We ran r2SCAN+SOC on Al1 Ge1 Mn1 O5 in Pnnm and found that its orbital moments (spins along b, Mn) is -0.007 μB.
When Ag2 Br1 Cl2 Cs1 in P2_1/m is calculated with r2SCAN+rVV10, the electron effective mass is 0.50 electron masses.
When Mo on Li's site in ferroelectric LiTaO3 in R3c is calculated with DD-RSH-CAM, the emission width at 300 K (electron capture at charge +4) is 0.79 eV.
When B1 C3 K2 N3 in Fdd2 is calculated with r2SCAN meta-GGA, the electron mass (along c) is 2.8 m_e, the electron mass (along a) is 9.2 m_e and the electron mass (along b) is 9.3 m_e.
When intermetallic Sr2Mg5Ag4 in Immm is calculated with r2SCAN meta-GGA, the field gradient Vzz (Sr) is 4.54 ×10²¹ V/m², the field gradient's asymmetry (Sr) is 0.27, the quadrupole coupling size (Sr) is 33.5 MHz, the highest NQR line (Sr) is 5.54 MHz, the field gradient Vzz (Ag) is -2.48 ×10²¹ V/m² and the field gradient's asymmetry (Ag) is 0.23.
We ran r2SCAN with HSE06 band edges on interstitial H in Heusler Ru2TiSn in Fm-3m (in the growth that favours it most) and found that its formation energy with Fermi level in mid gap is 2.06 eV.
We ran r2SCAN meta-GGA on Si1 Sn1 in Pmna (remark: metallic, and in good metals electrons carry most of the heat; the lattice part leaves out scattering by electrons, so may be too high) and found that its lowest optical phonon at the zone centre (negative if imaginary) is 35.18 cm⁻¹, its mean lattice thermal conductivity at 300 K is 16.90 W/(m K) and its mean lattice thermal conductivity at 300 K with a single isotope of each element is 18.27 W/(m K).
When Sc2CoSi2 (scandium cobalt silicide) in C2/m is calculated with r2SCAN meta-GGA, the highest mode slope is 4.5 cm-1/GPa, the highest mode Gruneisen parameter is 1.35, the least Gruneisen parameter of modes from 50 cm-1 is 0.7 and the bulk modulus is 121 GPa.
We ran HSE06 hybrid DFT on HgUO4 (mercury uranium oxide) in Cmmm and found that its calculated least direct gap is 3.71 eV, its calculated band gap with spin-orbit coupling is 3.22 eV and its calculated least direct gap with spin-orbit coupling is 3.42 eV.
When Np2 O5 S2 Ti2 in I4/mmm is calculated with r2SCAN meta-GGA, the nearest neighbours (Ti–O) is 1.80 Å, the nearest neighbours (Np–O) is 2.48 Å and the nearest neighbours (Np–S) is 2.87 Å.
When brownmillerite Sr2In2O5 in Ima2 (+1% uniaxial strain along [001]) is calculated with r2SCAN meta-GGA, the volume is 15.7 Å³ per atom. As measured, unstrained Sr2In2O5 (Ima2) has a volume of 15.46 Å³/atom (diffraction).
When TiNiCo2 in P4/mmm is calculated with r2SCAN meta-GGA (remark: doubtful), the volume is 11.6 Å³ per atom.